DFT results

| Crystal | Space group | System | Method | Remark | Result | experimental value |
|---|---|---|---|---|---|---|
| orthorhombic Ca2RhCuGa | Imm2, No. 44 | - | r²SCAN | - | ε_2 at 3 eV excluding the intraband (Drude) term 8.0; ε_2 at 5 eV excluding the intraband (Drude) term 4.2 | - |
| orthorhombic barium disilicide | - | - | r2SCAN with spin–orbit coupling | The undoped crystal's own electrons and holes change the coefficient by 10 μV/K or more up to 10¹⁸ per cm³ at 900 K, and the second set's often at heavier doping and lower temperature too. Those values hang on the gap, and on giving electrons and holes the same relaxation time. r2SCAN usually makes a gap too narrow. HSE06 gives these bands a gap of 1.28 eV | intrinsic Seebeck coefficient at 600 K -37 μV/K; intrinsic Seebeck coefficient at 900 K -108 μV/K | - |
| monoclinic Ag(O2)F2 | C2/m, No. 12 | - | r2SCAN+rVV10 | - | electron DOS effective mass 11 m0; conduction band effective density of states N_c at 300 K 9.7e+20 per cm³; ΔE to next CB (same spin) 1.91 eV; hole eff. mass 5.5 m0; hole density-of-states effective mass 8.5 m0; effective density of states for holes at T = 300 K 6.2e+20 per cm³ | - |
| SrSbAsO6 | P312 | - | HSE06 | - | calculated band gap 5.05 eV | - |
| tetragonal BaAuSn3 (001) surface | I4mm, No. 107 | outermost layer half a layer of Ba, subsurface Sn and, on the other side, outermost layer half a layer of Ba, subsurface Au | r²SCAN | - | average surface energy of the two slab faces 0.70 J/m^2; mean tensile surface stress τ (in-plane average) 0.0 N/m | - |
| cubic Nb3Au | Pm-3n, No. 223 | (111)-plane biaxial strain: -1.5% | PET-OMat-S (machine-learned potential) | - | volume 17.9 Å³ per atom | unstrained Nb3Au (Pm-3n): volume 17.56 Å³/atom (diffraction) |
| triclinic C12H44Cl6N6O4 | P-1, No. 2 | - | r2SCAN+rVV10 | - | N 2p orbital occupancy per atom 3.6; DOS-weighted average of E − E_VBM over occupied N 2p states -7.05 eV; Cl 3p orbital occupancy per atom 5.7; DOS-weighted average of E − E_VBM over occupied Cl 3p states -0.52 eV | - |
| tetragonal NaNiAlF6 | P42nm, No. 102 | - | r2SCAN+U | - | volume 11.1 Å³ per atom | - |
| Pm-3m LiTl(110) on P212121 Ag2GeO3(001) | - | - | r2SCAN+rVV10 with HSE06 band edges | this method failed a lab check: a barrier's change between two metals on one substrate | n-type barrier height -0.02 eV; p-type barrier height 1.26 eV | - |
| monoclinic Ti16C5N3 | Cm, No. 8 | - | r²SCAN | - | electronic density of states at the Fermi level N(E_F) 0.63 per eV per atom | - |
| tetragonal HfPdCu | I4mm, No. 107 | - | r²SCAN | - | bulk elastic modulus 163 GPa | - |
| Ag6Au5Ga | C2/m | - | r²SCAN | - | V_zz(Ga) -0.80 ×10²¹ V/m²; asymmetry parameter η of the Ga EFG tensor 0.90; magnitude of the Ga quadrupole coupling constant 3.30 MHz; max. NQR freq. (Ga) 1.86 MHz | - |
| orthorhombic Sc2Ag3Sn3 | Pmmm, No. 47 | - | r²SCAN | - | C_abs/V of a small sphere in water (400–700 nm) 16 μm²/μm³; C_abs/V of a small sphere in water (700–1350 nm) 4.4 μm²/μm³ | - |
| NbTaAl2 | Cmmm | - | HSE06 | - | calculated band gap 0.00 eV | - |
| W2Co3Cu | R-3m | - | LAK | - | magnetization M 1.19 μB/atom | - |
| orthorhombic Ba2GaBi2P2 | Cccm, No. 66 | - | r²SCAN | - | reflectance difference between polarizations at 555 nm 14 points | - |
| Ca2Os2Ge2C | C2/m | - | PBEsol | - | E_f -0.41 eV/atom | - |
| tetragonal InGaN2 | I-42d, No. 122 | C_N defect | r2SCAN with HSE06 band edges | - | photoluminescence linewidth at 300 K for recombination of a valence-band hole with the defect in charge state -1 0.29 eV | - |
| tetragonal RhPt | I41/amd, No. 141 | - | PBEsol | - | average DOS within approximately ±0.2 eV of the Fermi level 1.682 states/eV per atom; mean Fermi velocity ⟨v_F⟩ 3.854 10⁵ m/s | - |
| trigonal V10Ge6B | P-31m, No. 162 | - | r²SCAN | - | magnetization M 0.02 μB/atom | - |
| monoclinic GdY15O24 (001) surface | C2, No. 5 | outermost layer YO2, subsurface O, 2 Y, O, YO2, YO3 and GdY, from the bulk band edges | HSE06 | - | E_vac − E_CBM 0.35 eV | - |
| rhombohedral K2W(O2)4 | R-3c, No. 167 | - | r²SCAN | - | K 3p orbital occupancy per atom 6.0; DOS-weighted average of E − E_VBM over occupied K 3p states -11.76 eV; W 5d orbital occupancy per atom 2.9; DOS-weighted average of E − E_VBM over occupied W 5d states -4.54 eV; O 2p orbital occupancy per atom 4.4; DOS-weighted average of E − E_VBM over occupied O 2p states -3.55 eV | - |
| cubic ScCoNiSn | F-43m, No. 216 | - | r²SCAN | - | bulk elastic modulus 133 GPa | - |
| F-43m CdS(110) on P4/nmm AgLaOS(102) | - | - | r2SCAN+rVV10 | - | work of separation per unit area 0.805 J/m^2; d_min (film–substrate) 2.25 Å; interface dipole (ID) 0.971 eV | - |
| Cs2Pd2PtSe4 | Fmmm | -0.75% biaxial strain in the (010) plane | r²SCAN | - | ε(0) 9.3 | - |
| ZrSi2-type hafnium digermanide | - | biaxially strained by -4.5% in the (010) plane, cell otherwise fixed | PBEsol | - | average DOS within approximately ±0.2 eV of the Fermi level 0.274 states/eV per atom; strain energy 78.48 meV per atom; ⟨σ_∥⟩ (tension positive) -18.05 GPa | - |
| orthorhombic AgAlSSe | I212121, No. 24 | - | PBEsol | - | lowest zone-centre optic mode frequency (negative when imaginary) 12.78 cm⁻¹; mean high-frequency relative permittivity 6.746; mean phonon thermal conductivity κ_ph at a temperature of 300 K 0.757 W m-1 K-1; κ_l,avg (300 K, no isotope scattering) 0.759 W m-1 K-1; n_∞ (orientational average) 2.597 | - |
| tetragonal La2Rh3ZnSb4 | P-4m2, No. 115 | - | r²SCAN | - | ε_2 at 3 eV excluding the intraband (Drude) term 12; ε_2 at 5 eV excluding the intraband (Drude) term 8.4 | - |
| rhombohedral PaFeH6 | R-3m, No. 166 | - | r²SCAN | - | electron DOS effective mass 8.4 m0; conduction band effective density of states N_c at 300 K 6.1e+20 per cm³; ΔE to next CB (same spin) 0.00 eV; hole eff. mass 8.4 m0; hole density-of-states effective mass 9.7 m0; effective density of states for holes at T = 300 K 7.6e+20 per cm³ | - |
| orthorhombic Ag3AlS4 | Amm2, No. 38 | - | HSE12s | - | average DOS within approximately ±0.4 eV of the Fermi level 0.434 states/eV per atom | - |
| monoclinic SrPt4P6 | C2/c, No. 15 | electron transport | r2SCAN with spin–orbit coupling | The undoped crystal's own electrons and holes change the coefficient by 10 μV/K or more up to 10¹⁸ per cm³ at 600 K and up to 10¹⁹ at 900 K, and the second set's often at heavier doping and lower temperature too. Those values hang on the gap, and on giving electrons and holes the same relaxation time. r2SCAN usually makes a gap too narrow. HSE06 gives these bands a gap of 0.84 eV | maximum PF/τ at 300 K 5.8 ×10¹⁰ W/(m K² s); maximum PF/τ at 600 K 18 ×10¹⁰ W/(m K² s); maximum PF/τ at 900 K 32 ×10¹⁰ W/(m K² s) | - |
| monoclinic MnCoPdAu6 | Cm, No. 8 | - | HSE06 | - | calculated band gap 0.00 eV | - |